Calculated properties

r2SCAN0 gives tellurantimony (antimony telluride) (geometry optimized at the r²SCAN+rVV10 level) a computed E_gap of 0.97 eV. As measured, Sb2Te3 (R-3m) has a band gap of 0.2 eV (layered quintuple-layer structure, scanning tunneling spectroscopy). BLYP gives YPd2Al [P63/mmc] (-1% biaxial strain in the (0001) plane) a computed E_gap of 0.00 eV. r²SCAN gives triclinic CrScOTe₂ [P1̄, triclinic] a computed E_gap of 0.00 eV. HSE gives a random alloy of Bi2S0.312Se2.688 [Pnma] a computed E_gap of 1.62 eV. HISS gives Au4Al3 [I4/mmm] a computed E_gap of 0.00 eV. r²SCAN predicts that orthorhombic KCN (potassium cyanide) [Pmmn, orthorhombic] has a computed E_gap of 5.68 eV. HSE gives triclinic Na₂Sb₂TeSe₃ [P1, triclinic] a computed E_gap of 1.19 eV. r2SCAN+rVV10 predicts that tetragonal LiOH (lithium hydroxide) [P4/nmm, tetragonal] has a computed E_gap of 4.89 eV. r²SCAN gives orthorhombic GaAlCo₈La₂ [Immm, orthorhombic] a computed E_gap of 0.00 eV. HSE gives CsCd2MnBr8 [P-1] a computed E_gap of 0.94 eV. HSE gives rhombohedral Ge₂O₃ [R3̄c, rhombohedral] a computed E_gap of 3.50 eV. r²SCAN predicts that tetragonal Zn₃Pt₄ScLa₂ [P4̄m2, tetragonal] has a computed E_gap of 0.00 eV. r2SCAN+rVV10 predicts that TaOsAgO6 [P312] has a computed E_gap of 0.00 eV. r²SCAN predicts that tetragonal CuPdSbO [P4/nmm, tetragonal] (using the PdCuAsO cell parameters) has a computed E_gap of 0.00 eV. r²SCAN gives cubic Sc₅CuSe₈ [F4̄3m, cubic] a computed E_gap of 1.12 eV. r2SCAN+U gives tetragonal ThCu₂O₄ [I4₁/a, tetragonal] a computed E_gap of 1.79 eV. HSE predicts that monoclinic Al₆CuRu₂ [C2/c, monoclinic] (under uniaxial strain of -0.5% in the [010] direction) has a computed E_gap of 0.00 eV. DD-r2SCANH predicts that SrCaGe2Se4 [P2/m] (-1.2% biaxial strain in the (001) plane) has a computed E_gap of 2.17 eV. HSE12s predicts that orthorhombic NiIrW₂ [Pmm2, orthorhombic] (under uniaxial strain of -1.5% in the [100] direction) has a computed E_gap of 0.00 eV. HSE predicts that orthorhombic Au₂Na₄PSb [Amm2, orthorhombic] has a computed E_gap of 0.75 eV. r²SCAN predicts that hexagonal Pt₃Mo [P6₃/mmc, hexagonal] has a computed E_gap of 0.00 eV. r²SCAN predicts that PdCuZn6 [R-3m] has a computed E_gap of 0.00 eV. r²SCAN gives Sc2Ir5GaSi2 [P4/mbm] a computed E_gap of 0.00 eV. rMS-RPBEl gives monoclinic PbSnSeTe [C2, monoclinic] a computed E_gap of 0.00 eV. HSE gives chalcopyrite silver indium selenide [I4̄2d, tetragonal] (biaxially strained by +0.5% in the (110) plane) a computed E_gap of 0.95 eV. Measurements on unstrained AgInSe2 (I-42d) find a band gap of 1.18 eV. HSE gives a (100) film of LaTaGe (about 8 Å thick (on the ordered crystal's own axes), with Ce for the outermost La) a computed E_gap of 0.00 eV. HSE predicts that tetragonal AlGaCu [I4mm, tetragonal] has a computed E_gap of 0.00 eV. HSE gives triclinic LuLa₁₅Si₂₄O₇₂ [P1, triclinic] a computed E_gap of 6.12 eV. r2SCAN+U gives orthorhombic VLi₂F₄ [Imma, orthorhombic] a computed E_gap of 3.44 eV. HSE06+D3 predicts that In2S3 [Cc] has a computed E_gap of 2.17 eV. Experimentally, In2S3 (β, I41/amd) has a band gap of 2.1 eV (indirect). r²SCAN gives orthorhombic Ta₂LiRbO₆ [Pmm2, orthorhombic] a computed E_gap of 2.64 eV. r2SCAN+rVV10 gives Pb2Cd2SeTe3 [Pm] a computed E_gap of 1.06 eV.